| Compound | Space group | measured | Theory | Result |
|---|---|---|---|---|
| Rb₂PaF₇ | C2/c, no. 15 | - | r²SCAN | elastic constant C44 14.4 GPa; elastic constant C55 24.0 GPa; elastic constant C66 4.8 GPa; elastic constant C15 -8.0 GPa; elastic constant C25 3.6 GPa; elastic constant C35 -7.3 GPa |
| TiCoRuZn | P4mm, no. 99 | - | r²SCAN | elastic constant C11 297 GPa; elastic constant C12 120 GPa; elastic constant C13 127 GPa; elastic constant C33 271 GPa; elastic constant C44 86.5 GPa; elastic constant C66 123 GPa |
| CuV₂Te₂O₁₀ | P-1, no. 2 | - | r²SCAN | elastic constant C24 -7.5 GPa; elastic constant C25 -4.2 GPa; elastic constant C26 20.1 GPa; elastic constant C34 -6.7 GPa; elastic constant C35 34.0 GPa; elastic constant C36 18.2 GPa |
| Cs₃Bi₂Br₆Cl₃ | P-3m1, no. 164 | - | r2SCAN+rVV10 | elastic constant C11 29.3 GPa; elastic constant C12 11.2 GPa; elastic constant C13 11.3 GPa; elastic constant C33 30.8 GPa; elastic constant C44 8.7 GPa; elastic constant C14 0.6 GPa |
| perovskite PrScO₃ | - | - | r²SCAN | elastic constant C11 274 GPa; elastic constant C12 112 GPa; elastic constant C13 129 GPa; elastic constant C22 269 GPa; elastic constant C23 115 GPa; elastic constant C33 292 GPa |
| SiAsTe₃ | R-3, no. 148 | - | r2SCAN+rVV10 | elastic constant C15 -5.6 GPa |
| FeV4O12 | P1 | - | r2SCAN+U | elastic constant C24 0.0 GPa; elastic constant C25 0.4 GPa; elastic constant C26 9.5 GPa; elastic constant C34 8.2 GPa; elastic constant C35 2.9 GPa; elastic constant C36 1.6 GPa |
| VWB₂ | Pmc2₁, no. 26 | - | r²SCAN | elastic constant C11 626 GPa; elastic constant C12 161 GPa; elastic constant C13 196 GPa; elastic constant C22 615 GPa; elastic constant C23 211 GPa; elastic constant C33 563 GPa |
| MnP2S6 | R3 | - | r2SCAN+rVV10 | elastic constant C11 95.2 GPa; elastic constant C12 23.4 GPa; elastic constant C13 3.1 GPa; elastic constant C33 31.4 GPa; elastic constant C44 6.4 GPa; elastic constant C14 -0.4 GPa |
| α-CuMoO4 | P-1 | - | r²SCAN | elastic constant C45 2.4 GPa; elastic constant C46 0.4 GPa; elastic constant C56 -9.7 GPa |
| Mg3Co2Ga7 | C2/c | - | r²SCAN | elastic constant C11 154 GPa; elastic constant C12 49.2 GPa; elastic constant C13 48.9 GPa; elastic constant C22 132 GPa; elastic constant C23 53.9 GPa; elastic constant C33 172 GPa |
| Pd₆AuZn₂ | Fmmm, no. 69 | - | r²SCAN | elastic constant C44 86.9 GPa; elastic constant C55 38.8 GPa; elastic constant C66 91.6 GPa |
| tetragonal rutile SnO₂ | - | C11 = 261.7 GPa (single crystal), C12 = 177.2 GPa (single crystal), C13 = 155.5 GPa (single crystal), C33 = 449 GPa (single crystal, ultrasonic pulse superposition), C44 = 103 GPa (single crystal, ultrasonic pulse superposition), C66 = 207 GPa (single crystal, ultrasonic pulse superposition) | r²SCAN | elastic constant C11 254 GPa; elastic constant C12 174 GPa; elastic constant C13 152 GPa; elastic constant C33 438 GPa; elastic constant C44 99.6 GPa; elastic constant C66 205 GPa |
| Ca₂FeNbO₆ | P2₁/c, no. 14 | - | r2SCAN+U | elastic constant C46 2.3 GPa |
| Sr₃Al₃N₅ | P-1, no. 2 | - | r²SCAN | elastic constant C11 209 GPa; elastic constant C12 74.4 GPa; elastic constant C13 55.7 GPa; elastic constant C22 187 GPa; elastic constant C23 90.0 GPa; elastic constant C33 188 GPa |
| PtZnAl4 | I41/amd | - | r²SCAN | elastic constant C11 155 GPa; elastic constant C12 82.6 GPa; elastic constant C13 83.5 GPa; elastic constant C33 162 GPa; elastic constant C44 61.8 GPa; elastic constant C66 64.7 GPa |
| Zr3Rh2Au3 | P-62m | - | r²SCAN | elastic constant C11 251 GPa; elastic constant C12 122 GPa; elastic constant C13 116 GPa; elastic constant C33 203 GPa; elastic constant C44 62.2 GPa |
| PN₂H | P2₁2₁2₁, no. 19 | - | r²SCAN | elastic constant C44 78.5 GPa; elastic constant C55 83.7 GPa; elastic constant C66 55.9 GPa |
| Li₅Pt₂H₉ | I4/mcm, no. 140 | - | r²SCAN | elastic constant C11 57.5 GPa; elastic constant C12 52.6 GPa; elastic constant C13 11.5 GPa; elastic constant C33 92.7 GPa; elastic constant C44 28.4 GPa; elastic constant C66 32.3 GPa |
| Na2B2O4(OH)4·6H2O | P-1 | - | r2SCAN+rVV10 | elastic constant C45 1.6 GPa; elastic constant C46 -1.3 GPa; elastic constant C56 -1.3 GPa |
| As₂TeSe₂ | C2/m, no. 12 | - | r2SCAN+rVV10 | elastic constant C46 6.1 GPa |
| Sc3Mg2Ag3 | Immm | - | r²SCAN | elastic constant C44 12.4 GPa; elastic constant C55 50.7 GPa; elastic constant C66 44.0 GPa |
| C₂₀H₂₆MnN₄O₁₂S₂ | P-1, no. 2 | - | r2SCAN+rVV10 | elastic constant C44 18.2 GPa; elastic constant C55 10.1 GPa; elastic constant C66 6.6 GPa; elastic constant C14 2.5 GPa; elastic constant C15 2.7 GPa; elastic constant C16 3.3 GPa |
| CuMnInSe₃ | Cm, no. 8 | - | r2SCAN+rVV10 | elastic constant C46 -6.3 GPa |
| TaWCr₄ | F-43m, no. 216 | - | r²SCAN | elastic constant C11 344 GPa; elastic constant C12 242 GPa; elastic constant C44 101 GPa |
| Bi₂SbTe₃ | P-3m1, no. 164 | - | r2SCAN+rVV10 | elastic constant C11 75.2 GPa; elastic constant C12 20.6 GPa; elastic constant C13 21.2 GPa; elastic constant C33 33.6 GPa; elastic constant C44 25.0 GPa; elastic constant C14 13.4 GPa |
| YPO | Pnma, no. 62 | - | r²SCAN | elastic constant C11 320 GPa; elastic constant C12 50.6 GPa; elastic constant C13 52.2 GPa; elastic constant C22 307 GPa; elastic constant C23 49.2 GPa; elastic constant C33 269 GPa |
| Fe₃PdAl₄ | P2/m, no. 10 | - | r²SCAN | elastic constant C11 247 GPa; elastic constant C12 111 GPa; elastic constant C13 43.5 GPa; elastic constant C22 169 GPa; elastic constant C23 107 GPa; elastic constant C33 260 GPa |
| Ca₄La | R-3m, no. 166 | - | r²SCAN | elastic constant C11 41.1 GPa; elastic constant C12 13.6 GPa; elastic constant C13 3.5 GPa; elastic constant C33 50.0 GPa; elastic constant C44 9.3 GPa; elastic constant C14 -7.1 GPa |
| Ho₅Mg₂₄ | I-43m, no. 217 | - | r²SCAN | elastic constant C11 84.5 GPa; elastic constant C12 21.1 GPa; elastic constant C44 19.9 GPa |
| Zr3Fe2Zn3 | P-62m | - | r²SCAN | elastic constant C11 168 GPa; elastic constant C12 63.9 GPa; elastic constant C13 88.5 GPa; elastic constant C33 141 GPa; elastic constant C44 63.7 GPa |
| BaSn₃S₄ | Pm, no. 6 | - | r2SCAN+rVV10 and r2SCAN | elastic constant C11 49.0 GPa; elastic constant C12 36.7 GPa; elastic constant C13 21.2 GPa; elastic constant C22 75.3 GPa; elastic constant C23 23.6 GPa; elastic constant C33 77.9 GPa |